DFT results

r²SCAN+U gives K3Ag2NiF9 [P-3m1] a magnetic moment of 0.00 μB per atom. r²SCAN+U predicts that Li3Co3(PO4)4 [P1] has a magnetic moment of 0.08 μB per atom. OFR2 gives C6CrMoSi4 [P3m1] a magnetic moment of 0.17 μB per atom. r2SCAN gives FeSn4Y2 [Amm2] a magnetic moment of 0.00 μB per atom. r2SCAN gives FeNi [P6_3/mmc] a magnetic moment of 1.76 μB per atom. In the lab, Fe0.5Ni0.5 (alloy, Fm-3m) shows a saturation moment per atom of 1.65 μB (magnetisation). r²SCAN+U gives HfNiO4Zn [Imma] a magnetic moment of 0.00 μB per atom. r2SCAN gives LiMnPd2 [P-6m2] a magnetic moment of 0.00 μB per atom. r2SCAN gives AuNbV [P-1] a magnetic moment of 0.00 μB per atom. r2SCAN gives Cs3F7Ir [P4/mbm] a magnetic moment of 0.09 μB per atom. OFR2 predicts that Cu3V [P6_3/mmc] (remark: not the ground state) has a magnetic moment of 0.48 μB per atom. r²SCAN+U predicts that B4Mg3Mn5O16 [P1] has a magnetic moment of 0.18 μB per atom. r2SCAN predicts that CoSnZr [F-43m] has a magnetic moment of 0.00 μB per atom. r2SCAN gives BaCo4Sn6 [I-42m] a magnetic moment of 0.18 μB per atom. HSE06 predicts that BaCuSi2O6 [I4/mmm] has a magnetic moment of 0.00 μB per atom. r2SCAN gives BiLiO3 [R3c] a magnetic moment of 0.00 μB per atom. r2SCAN gives GdPd2Si [Pnma] (remark: the magnetic order is undecided) a magnetic moment of 1.81 μB per atom. r²SCAN+U+rVV10 predicts that Fe18H4O29 [C2] has a magnetic moment of 0.00 μB per atom. r2SCAN predicts that N4TiZr2 [Pnma] has a magnetic moment of 0.00 μB per atom. r²SCAN+rVV10 predicts that Co2PdSe6 [C2/m] has a magnetic moment of 0.00 μB per atom. PBEsol gives C5Ge3Mo4Zr4 [P-3m1] a magnetic moment of 0.00 μB per atom. r2SCAN gives CrO6Y2 [Pc] a magnetic moment of 0.00 μB per atom. HSE06 predicts that F8Mo2O [C2/m] has a magnetic moment of 0.18 μB per atom. PBEsol+SOC gives CoSi2TaZr [F222] a magnetic moment of 0.31 μB per atom. r²SCAN+rVV10 predicts that Ag2BiGeO5 [P-3] has a magnetic moment of 0.00 μB per atom.